First-principles data

hexagonal La2O2S (space group P-3m1), at 4 GPa
functional: GGA-PBE
volume per atom: 19 Å^3/atom
measured: La2O2S (P-3m1) at ambient pressure: volume 19.70 Å³/atom (diffraction)

alpha-LiAlO2, pressurized to 3 GPa
functional: rSCAN
volume per atom: 8 Å^3/atom
measured: LiAlO2 (P41212) at ambient pressure: volume 10.52 Å³/atom (diffraction)

KAlH2F2 (space group Pc)
functional: r2SCAN+rVV10
volume per atom: 12 Å^3/atom

Zn2Ga (space group P-6m2, No. 187)
functional: r²SCAN
volume per atom: 16 Å^3/atom

TaNbS (space group P4/nmm, No. 129)
functional: r²SCAN
volume per atom: 17 Å^3/atom

SrSi2 (space group Cmmm, No. 65)
functional: r²SCAN
volume per atom: 23 Å^3/atom
measured: SrSi2 (P4332): volume 23.04 Å³/atom (diffraction)

cubic Na2S, (001)-plane biaxial strain: -2%
functional: GGA-PBEsol
volume per atom: 22 Å^3/atom
measured: unstrained Na2S (Fm-3m): volume 23.39 Å³/atom (diffraction)

NaFeO2 (space group P41212)
functional: GGA-PBE
volume per atom: 14 Å^3/atom
measured: NaFeO2 (Pna21): volume 13.60 Å³/atom (diffraction)

Sc2In (space group P6_3/mmc, No. 194)
functional: vdW-DF-cx
volume per atom: 23 Å^3/atom

Ca2PoBr2 (space group R-3m)
functional: rev-vdW-DF2
volume per atom: 33 Å^3/atom

MnHfO3 (space group Pnma, No. 62)
functional: r²SCAN
volume per atom: 12 Å^3/atom

LaYSi4 (space group P6/mmm, No. 191)
functional: r²SCAN
volume per atom: 20 Å^3/atom

ordered Sc0.5In0.5N (space group P-4m2, No. 115), (001)-plane biaxial strain: -0.5%
functional: PET-MAD-S 1.6 (machine-learned potential)
volume per atom: 15 Å^3/atom

MgAgAs-type PrPtBi
functional: r²SCAN
volume per atom: 27 Å^3/atom

NaVWO6 (space group P312, No. 149)
functional: r²SCAN
volume per atom: 12 Å^3/atom

NaInO2 (space group R-3m)
functional: PET-MAD-S 1.6 (machine-learned potential)
volume per atom: 15 Å^3/atom

Li2Ag2O3 (space group I-4m2, No. 119)
functional: r²SCAN
volume per atom: 12 Å^3/atom

Cs2MnSnCl6 (space group P4/mmm, No. 123)
functional: r2SCAN+rVV10
volume per atom: 30 Å^3/atom

CaF2-type NiSi2
functional: CHGNet 0.3.0 (machine-learned potential)
volume per atom: 13 Å^3/atom
measured: volume 13.17 Å³/atom (diffraction)

YMgGe (space group P6_3/mmc, No. 194)
functional: PET-OMat-S (machine-learned potential)
volume per atom: 22 Å^3/atom

K2VAsO5 (space group Pm)
functional: r²SCAN
volume per atom: 17 Å^3/atom

CaCo2SbO6 (space group R3, No. 146)
functional: r²SCAN
volume per atom: 11 Å^3/atom

Lu2O(SeO3)2 (space group P4_2/ncm, No. 138)
functional: HSE
volume per atom: 13 Å^3/atom

BaScGeH (space group P-6m2, No. 187)
functional: PET-MAD-S 1.6 (machine-learned potential)
volume per atom: 23 Å^3/atom

Mg7Ag (space group P-6m2, No. 187)
functional: r²SCAN
volume per atom: 21 Å^3/atom

MgAg6Sn (space group P-6m2)
functional: r²SCAN
volume per atom: 18 Å^3/atom

ThMg2Sn2 (space group P-3m1, No. 164)
functional: r2SCAN+rVV10
volume per atom: 28 Å^3/atom

orthorhombic CaFeO3
functional: PBE+U
volume per atom: 11 Å^3/atom

Li2Al5F (space group I-4m2, No. 119)
functional: r²SCAN
volume per atom: 15 Å^3/atom

fluorite CaF2
functional: r²SCAN
volume per atom: 13 Å^3/atom
measured: volume 13.50 Å³/atom (100 K, diffraction)

Ta2NbRu3 (space group P4/mmm, No. 123)
functional: PET-OMAD-S (machine-learned potential)
volume per atom: 16 Å^3/atom

ordered CrSeI0.5Br0.5 (space group Ama2, No. 40)
functional: r2SCAN+rVV10
volume per atom: 25 Å^3/atom